| Element | Electron affinity (kJ/mol) |
|---|---|
| Br | 325 |
| Kr | unbound |
| Rb | 47 |
| Sr | 5.0 |
| Y | 30 |
| Zr | 42 |
| Nb | 89 |
| Mo | 72 |
| Ru | 101 |
| Rh | 110 |